{"formula": "MgIn2ZrN4", "sg": "I-42m", "xc": "DFT-PBEsol", "remark": "without LO-TO splitting", "highest Γ-point phonon frequency [cm-1]": 681}
{"formula": "In4GaP5", "sg": "I-4", "xc": "DFT-r2SCAN", "enthalpy of formation [eV/atom]": -0.40}
{"formula": "ZrAuAl2 (001) surface", "sg": "Cmcm", "case": "13.4 Å thin film", "xc": "DFT-r2SCAN", "WF [eV]": 4.29}
{"formula": "rutile magnesium fluoride", "case": "oxygen atom occupying a fluorine lattice site (O_F)", "xc": "DFT-HSE06", "(3+/2+) charge transition level above the VBM [eV]": 0.26, "(3+/2+) charge transition level below the CBM [eV]": 9.21, "(2+/1+) charge transition level above the VBM [eV]": 0.37, "(2+/1+) charge transition level below the CBM [eV]": 9.10, "(1+/0) charge transition level above the VBM [eV]": 1.11, "(1+/0) charge transition level below the CBM [eV]": 8.37}
{"formula": "BaZn2", "sg": "P6/mmm", "xc": "r2SCAN+SOC", "V/N [Å³/atom]": 28.1}
{"formula": "TaNbC2", "sg": "R-3m", "xc": "DFT-r2SCAN", "elastic modulus c11 [GPa]": 611, "elastic modulus c12 [GPa]": 166, "elastic modulus c13 [GPa]": 199, "elastic modulus c33 [GPa]": 575, "elastic modulus c44 [GPa]": 256, "elastic modulus c14 [GPa]": 49.2}
{"formula": "Fm-3m Li2Te(110) on Fm-3m Mg2Ge(110), fit 3", "xc": "r2SCAN+rVV10 with HSE06 band edges", "valence-band edge of Li2Te above that of Mg2Ge [eV]": -1.71, "conduction-band edge of Li2Te above that of Mg2Ge [eV]": 0.785}
{"formula": "Ag2InGaTe4 (001) surface", "sg": "I-42m", "case": "top layer a half layer of Ag, then 2 Te, from the bulk band edges", "xc": "DFT-HSE06", "E_vac − E_CBM [eV]": 4.30}
{"formula": "PrSbO4", "sg": "P21/c", "xc": "DFT-r2SCAN", "remark": "4f levels left out", "band gap pressure coefficient [meV/GPa]": 40.3, "calculated dE_g/d ln V [eV]": -3.04, "calculated direct-gap volume deformation potential aV [eV]": -2.84, "bulk modulus under hydrostatic loading [GPa]": 75.4}
{"formula": "Pt2Ni3Sn4 (11-20) surface", "sg": "P3m1", "case": "6.2 Å thin film", "xc": "DFT-PBEsol", "density of states N(E) averaged over approximately EF ± 0.2 eV [states/eV per atom]": 0.561}
{"formula": "KHI2", "sg": "I4/mcm", "case": "under biaxial strain of +1.5% in the (001) plane", "xc": "DFT-r2SCAN", "εs": 10.5}
{"formula": "CdIn4Se7", "sg": "C2/c", "xc": "DFT-PBEsol", "V/N [Å³/atom]": 29.8}
{"formula": "a-LaAlO3", "case": "nitrogen atom occupying an oxygen site (N_O), arithmetic mean over sites", "xc": "DFT-HSE06", "remark": "this method failed its lab check; a learned potential made the glass", "(1+/0) charge transition level above the VBM [eV]": 1.93, "(1+/0) charge transition level below the CBM [eV]": 3.34, "(0/1-) charge transition level above the VBM [eV]": 1.98, "(0/1-) charge transition level below the CBM [eV]": 3.29, "(1+/1-) charge transition level above the VBM [eV]": 1.96, "(1+/1-) charge transition level below the CBM [eV]": 3.31}
{"formula": "Cs3LiCe2Se6", "sg": "C2/m", "xc": "r2SCAN+rVV10", "average Bader volume per Cs atom [Å^3]": 37.4, "average Bader volume per Li atom [Å^3]": 4.6, "average Bader volume per Ce atom [Å^3]": 19.7, "average Bader volume per Se atom [Å^3]": 39.1}
{"formula": "Sc2SeS2", "sg": "Immm", "xc": "evGW0 from r2SCAN", "lowest direct quasiparticle bandgap at the evGW₀ level [eV]": 3.27}
{"formula": "MgPd6Au5", "sg": "Cmmm", "xc": "DFT-r2SCAN", "L*": 82, "a* (CIELAB colour)": 1, "CIELAB yellow-blue coordinate b*": 7, "chroma in the CIE L*a*b* colour space": 7}
{"formula": "gallium(II) sulfide", "sg": "Pnnm", "case": "uniaxially strained by +2% along [100]", "xc": "r2SCAN+D4", "remark": "without LO-TO splitting", "highest Γ-point phonon frequency [cm-1]": 404, "expt.": "unstrained GaS (hexagonal layered, P63/mmc): highest zone-centre phonon = 360 cm⁻¹ (300 K, Raman spectroscopy)"}
{"formula": "double perovskite strontium aluminum niobate", "case": "Vac_Sr migration, ion charge: 2, path: the easiest", "xc": "r2SCAN on a learned potential's paths", "migration barrier [eV]": 4.34}
{"formula": "La3MoN5", "sg": "I4/mcm", "xc": "DFT-HSE06", "ε∞": 8.07, "optical refractive index": 2.84, "refractive index anisotropy (Δn)": 0.110, "sub-gap reflectivity R": 0.230, "electronic polarizability [Å³ per formula unit]": 23.7}
{"formula": "AgMnP2O7", "sg": "P21/c", "xc": "r2SCAN+U shifted to the HSE06 gap", "direct absorption onset at α = 1 μm⁻¹ [eV]": 2.91, "calculated offset of the absorption onset above the band gap [eV]": 0.09, "direct absorption onset at α = 10 μm⁻¹ [eV]": 3.05, "direct optical absorption coefficient α at λ = 589 nm [per μm]": 0.00, "theoretical maximum power conversion efficiency of a 0.5 μm thick solar cell from direct absorption [%]": 5.8}
{"formula": "Ag2Au3Sn2", "sg": "C2/m", "xc": "DFT-r2SCAN", "closest Au–Au contact distance [Å]": 2.76, "shortest Au–Sn bond length [Å]": 2.76, "shortest Ag–Au bond length [Å]": 2.86}
{"formula": "PdPt12Cu3", "sg": "P4/mmm", "xc": "DFT-r2SCAN", "g(EF) [per eV per atom]": 0.83}
{"formula": "La3YS6", "sg": "P3m1", "xc": "DFT-HSE06", "V/N [Å³/atom]": 25.8}
{"formula": "Ta2V4Ga3N3", "sg": "C2/c", "xc": "DFT-r2SCAN", "EFG Vzz (Ta) [×10²¹ V/m²]": 2.77, "Ta quadrupolar asymmetry parameter ηQ": 0.80, "magnitude of CQ(Ta) [MHz]": 213, "frequency of the uppermost Ta NQR line [MHz]": 42.4}
{"formula": "Rb3Au3As2", "sg": "R-3m", "xc": "TASK", "calculated min. direct gap minus Eg (TASK mGGA) [eV]": 0.19}
{"formula": "La2Cu2Al (013) surface", "sg": "Immm", "xc": "r2SCAN+rVV10", "WF [eV]": 3.28}
{"formula": "SbTeCl", "sg": "P3m1", "xc": "r2SCAN+rVV10", "average Bader volume per Sb atom [Å^3]": 24.1, "average Bader volume per Te atom [Å^3]": 38.8, "average Bader volume per Cl atom [Å^3]": 30.5}
{"formula": "Co2Au3In2Bi", "sg": "Pmm2", "case": "at a pressure of 4 GPa", "xc": "DFT-PBEsol", "V/N [Å³/atom]": 17.8}
{"formula": "Ca3BiTe4", "sg": "I4/mmm", "xc": "r2SCAN+rVV10", "unscreened Drude plasma energy [eV]": 4.27, "minimum unscreened ħω_p over polarizations [eV]": 0.21, "lowest plasmon energy ħω_pl [eV]": 1.99, "width of the transparent region above the plasmon frequency [eV]": 0.62, "opaque-surface solar absorptance α_sol [%]": 50, "visible light transmission (VLT) through a 10 nm film [%]": 90}
{"formula": "AgZn4", "sg": "Immm", "xc": "DFT-r2SCAN", "electron occupation of the 4d subshell per silver atom": 9.9, "centroid of the occupied Ag 4d PDOS (EF = 0) [eV]": -5.62, "electron occupation of the 3d subshell per zinc atom": 10, "centroid of the occupied Zn 3d PDOS (EF = 0) [eV]": -7.89}
{"formula": "Sr3LaMg4", "sg": "P4/mmm", "xc": "DFT-r2SCAN", "shortest La–Mg bond length [Å]": 3.47, "shortest Sr–Mg bond length [Å]": 3.60}
{"formula": "Cs2MgMnF6", "sg": "P4/mmm", "xc": "DFT-r2SCAN", "remark": "doubtful", "mh* (harmonic average over directions) [m_e]": 2.096}